Calculated properties

Crystal; Symmetry; Case; Theory; Remark; Result; observed
Y2Te3; C2/m; -; r²SCAN+D4; -; formation energy -1.64 eV per atom; -
PtCs4P2; No. 166; -; r²SCAN+rVV10; -; "hole mass (in the ab plane) 4.7 m_e; hole mass (along c) 2.8 m_e"; -
wurtzite AlN; No. 186; complex formed by a N interstitial and H at an interstitial site; HSE; H_i–N_i(-4) may not be converged; binding energy (positive if they attract) (Fermi level at the conduction band's bottom) -0.79 eV; -
amorphous HfO2 with a crystalline MoWC2 overlayer, interfacial oxygen 7 nm⁻²; -; -; r²SCAN with HSE06 band edges; "a learned potential made the glass; doubtful"; hole barrier 3.667 eV; -
CuMg2Sr2; No. 15; -; r²SCAN; -; "reflectance (450 nm) 60 %; reflectance (550 nm) 69 %; reflectance (633 nm) 70 %; reflectance (650 nm) 71 %"; -
BaPtI6; C2/c; -; r²SCAN; -; bulk modulus 15 GPa; -
GaGeAsS; P3m1; (0001) surface, ending in As over Ge, from the bulk band edges; HSE; -; surface ionization energy 5.53 eV; -
Al3Pd2RhZr3; No. 189; -; r²SCAN; -; "absorption of a small sphere in water (400 to 700 nm) 15 μm²/μm³; absorption of a small sphere in water (700 to 1350 nm) 4.3 μm²/μm³"; -
tetragonal NbAs(001)/cubic GaN(110); -; -; r²SCAN+rVV10; -; shortest distance across 1.96 Å; -
PuCoO4; No. 65; -; r²SCAN+U; -; "nearest neighbours (Pu–O) 1.91 Å; nearest neighbours (Co–O) 1.96 Å"; -
CoCu2Ba2O2S2; No. 139; at 6 GPa; GGA-PBEsol; -; "lattice constant a 3.795 Å; lattice constant c 19.23 Å; density 6.678 g/cm³; mean distance to the nearest neighbour 2.263 Å; shortest distance from O to its first shell of neighbours 1.898 Å; longest distance from O to its first shell of neighbours 1.898 Å"; CoCu2Ba2O2S2 (I4/mmm) at ambient pressure: a = 4.064, c = 18.887 Å (298 K, time-of-flight neutron powder diffraction)
Rb3Ag(PO4)2; P-1; -; r²SCAN shifted to the HSE06 gap; -; "calculated onset above band gap 0.11 eV; onset of direct absorption at 10 per μm 2.30 eV; direct absorption at 589 nm 0.00 per μm; efficiency of an ideal solar cell 0.5 μm thick by direct absorption 15.3 %"; -
MgAs2; No. 98; Ge substitutional on As, in the growth that favours it most; r²SCAN with HSE06 band edges; -; formation energy with Fermi level in mid gap 1.35 eV; -
15R-SiC; -; Si vacancy, site 3a at 0 0 0.27, in the growth that favours it most; r²SCAN with HSE06 band edges; -; "formation energy with Fermi level at valence band top (charge +2) 3.27 eV; formation energy with Fermi level at valence band top (charge +1) 4.66 eV; formation energy with Fermi level at valence band top (charge -1) 8.43 eV; formation energy with Fermi level at valence band top (charge -2) 11.03 eV; formation energy with Fermi level at valence band top (charge -3) 13.97 eV; formation energy with Fermi level at valence band top (charge -4) 17.40 eV"; -
CdSr2I6; No. 162; -; r²SCAN+rVV10; -; volume 42.5 Å³ per atom; -
rocksalt MgO; -; complex formed by a Sc substitutional on Mg and a Li substitutional on Mg; HSE; -; "binding energy (positive if they attract) (Li_Mg(0) + Sc_Mg(+1) → Li_Mg–Sc_Mg(+1)) 0.17 eV; binding energy (positive if they attract) (Li_Mg(-1) + Sc_Mg(+1) → Li_Mg–Sc_Mg(0)) 0.53 eV"; -